DFT results

tetragonal Cl2 Cs1 Na1 (space group P4/mmm) was studied in PBEsol, where its elastic-constant Debye temperature TD equals 176.8 K. Measurements on Cu1 In1 Te2 (I-42d) find a bulk modulus of 36 GPa. tetragonal Cu1 In1 Te2 (space group I-42d) was studied in PBEsol, where its bulk elastic modulus equals 51 GPa. orthorhombic B1 F2 O1 Rb1 (space group Cmc21) was studied in r2SCAN, where its net spin moment equals 0.0 μ_B/atom. tetragonal I2 Rb1 Tl1 (space group I41/amd) was studied in r2SCAN, where its cell volume per atom equals 47 Å^3/atom. Within r2SCAN, tetragonal As2 Ni1 U1 (space group P4/nmm) is found to have a density ρ of 10.14 g/cm3, a formation energy ΔEcp relative to the most competing phases of 14 meV/atom, an atomization energy per atom of 4.73 eV/atom and a N(EF) of 0.58 per eV per atom. tetragonal Cu2 Sc1 Si2 (space group I4/mmm) was studied in phonons alone in PBEsol, at 300 K, where its electron mean free path at 300 K equals 19.3 nm. In the lab, GaP (F-43m) at ambient pressure shows a = 5.45 Å (300 K). In the lab, GaP (sphalerite, F-43m) at ambient pressure shows a density of 4131 kg/m³, or 4.131 g/cm³. Within PBEsol, zinc-blende GaP (space group F-43m) (pressurized to 4 GPa) is found to have a cell length a of 5.359 Å, a density ρ of 4.347 g/cm3, an average nearest-neighbor distance of 2.320 Å, a min. P–1NN distance of 2.320 Å, a d_max from P to its first coordination shell of 2.320 Å and a ΔV/V0 of -4.166 %. B2 CoGa (same cell size and shape as CoAl) was studied in LAK, where its D(E) averaged from about 0.2 eV below to about 0.2 eV above EF equals 0.478 states/eV per atom, its mean magnitude of the group velocity on the Fermi surface equals 5.281 10⁵ m/s, its spin polarisation of the electronic states near the Fermi level equals 25.08 % and its maximum atom-resolved spin moment equals 0.632 Bohr magnetons. Within r2SCAN+rVV10, monoclinic B2 C8 Cu1 N8 (space group C2/m) (remark: the magnetic order is undecided) is found to have a net spin moment of 0.1 μ_B/atom. Within r2SCAN+U, monoclinic O7 P2 V1 (space group P21) is found to have a maximum local magnetic moment of 0.83 Bohr magnetons, a magnetisation μ0M of 0.10 T and a ferromagnetic stabilization energy relative to the lowest competing magnetic order of 1 meV per magnetic atom. monoclinic Ni7 Si1 V2 (space group C2/m) was studied in PBE, where its cell volume per atom equals 11 Å^3/atom. Within rev-vdW-DF2, Sr2SbI3 (space group C2/m) is found to have a net spin moment of 0.0 μ_B/atom. rhombohedral Cl2 N1 Sc2 (space group R-3m) was studied in r2SCAN+rVV10, where its ΔHf equals -2.3 eV/atom. Within r2SCAN+rVV10, L21 ScAu2In is found to have a density ρ of 12.20 g/cm3, a formation energy ΔEcp relative to the most competing phases of 8 meV/atom, an atomization energy per atom of 4.31 eV/atom and a N(EF) of 0.42 per eV per atom. rhombohedral I1 In1 Li2 O6 (space group R3) was studied in PBE, where its cell volume per atom equals 12 Å^3/atom. orthorhombic As1 Cl1 Si1 (space group Pmn21) was studied in r2SCAN, of the electrons alone, where its linear birefringence equals 0.593 and its refraction index equals 2.335.